Simulation summary

Crystal & Space group & System & expt. & Theory & Remark & Result \\
\hline
KSrTiRuO6 & F-43m & - & - & r²SCAN+rVV10 & - & net spin moment 0.0 μB per atom \\
Ga2CrS4 & C2/m & - & - & hybrid DFT (HSE06) & - & theoretical lowest direct bandgap 0.90 eV \\
strontium calcium germanide SrCaGe & Pnma & - & - & DFT (r2SCAN) & - & density ρ 3.63 g/cm^3; energy relative to the most stable decomposition products -32 meV atom⁻¹; crystal binding energy relative to isolated atoms 3.31 eV per atom \\
Hf$_6$Co$_8$Be$_{15}$ intermetallic & Fm$\bar{3}$m & - & - & DFT (r2SCAN) & - & volume 11 Å³/atom \\
calcium rhenium oxide CaReO$_3$ & R$\bar{3}$c & - & - & BEEF-vdW & - & net spin moment 0.0 μB per atom \\
Zn$_3$AsI$_3$ & Pm & - & - & DFT (r2SCAN) & - & net spin moment 0.0 μB per atom \\
titanium chromium cobalt antimonide TiCrCo$_2$Sb$_2$ & R3m & - & - & DFT (PBEsol) & - & net spin moment 0.3 μB per atom \\
W$_2$C (ditungsten carbide) & Pnma & - & - & DFT (r2SCAN) & - & bulk elastic modulus 344 GPa \\
potassium sodium calcium hydride KNaCa$_2$H$_6$ & Pmc2$_1$ & - & - & DFT (r2SCAN) & - & net spin moment 0.0 μB per atom \\
TlSrF3 & P21/m & - & - & DFT (r2SCAN) & - & density ρ 5.56 g/cm^3; crystal binding energy relative to isolated atoms 4.54 eV per atom \\
cubic rhenium trioxide & Pm$\bar{3}$m & under 20 GPa & - & DFT (PBEsol) & - & lowest q = 0 optical phonon frequency ν$_{opt}$ (minus sign if imaginary) 356.6 cm-1 \\
NiPoI$_6$ & R3 & - & - & r²SCAN+rVV10 & - & density ρ 5.64 g/cm^3; energy relative to the most stable decomposition products 7 meV atom⁻¹; crystal binding energy relative to isolated atoms 2.27 eV per atom \\
rubidium mercury scandium selenide RbHgScSe$_3$ & Cmcm & - & - & r²SCAN+rVV10 & - & density ρ 5.71 g/cm^3; energy relative to the most stable decomposition products 37 meV atom⁻¹; crystal binding energy relative to isolated atoms 3.61 eV per atom \\
zinc-blende GaP & F-43m & - & volume 20.24 Å³/atom (diffraction) & rSCAN & - & volume 21 Å³/atom \\
AuAlMn2O6 & Pmm2 & at 5 GPa & - & DFT (PBE) & doubtful: it relaxed to a cell whose proportions differ from the given one's by over 8% & near-Fermi-level density of states (DOS, window half-width ≈ 0.2 eV) 0.347 states/eV per atom; spin polarization near E$_F$ 68.42 %; largest on-site spin moment 3.187 μ_B \\
Y2PH3 & P-3m1 & - & - & r²SCANh & - & theoretical lowest direct bandgap 2.08 eV; density ρ 4.43 g/cm^3 \\